Calculated properties

r²SCAN+rVV10 run on SrCuBi (P6₃/mmc, hexagonal) finished: formation energy = -0.64 eV per atom
PBE run on TiGe3 (I4/mmm) finished: density of states within about 0.2 eV of the Fermi level = 0.599 states/eV per atom, mean Fermi velocity = 4.641 10⁵ m/s
r²SCAN+U run on Na₃Cr₅O₈ (R-3m, rhombohedral) finished: energy above competing phases = 33 meV/atom
PBE+D4 run on fcc aluminum, under biaxial strain of +1.5% in the (001) plane, other dimensions fixed finished: density of states within about 0.2 eV of the Fermi level = 0.386 states/eV per atom, mean Fermi velocity = 14.90 10⁵ m/s, Drude plasma energy (mean over directions) = 12.45 eV, Drude plasma energy (in the basal plane) = 12.53 eV, Drude plasma energy (along c) = 12.30 eV, resistivity times mean free path, ρλ (mean over directions) = 5.022 10⁻¹⁶ Ω m²; vs expt.: unstrained Al (Fm-3m): plasma energy 12.3 eV (Drude fit to optical data), plasma energy 12.5 eV (298 K, intraband Drude strength, optical), plasma energy 15.1 eV (Drude plasma energy), product of resistivity and mean free path 7.6 10⁻¹⁶ Ω m² (single crystal, by Fuchs' model, residual resistivity against thickness)
PBEsol run on rock-salt ScSe (Fm-3m), -0.75% uniaxial strain along [110] (remark: doubtful) finished: phonon-limited resistivity at 300 K = 48.3 μΩ cm
PBE run on LiSr₂Fe₂N₃ (C2/c, monoclinic) finished: largest atomic moment = 1.84 μB, magnetisation = 0.00 T, lead of parallel spins over the best other order = -170 meV per magnetic atom
r²SCAN, of the electrons alone, at long wavelengths run on NaAlS₂ (I-42d, tetragonal) finished: birefringence = 0.003, refractive index = 1.950
r2SCAN run on SiClF₂ (P-1, triclinic) finished: density = 2.04 g/cm³, energy above competing phases = 38 meV/atom, cohesive energy = 4.46 eV/atom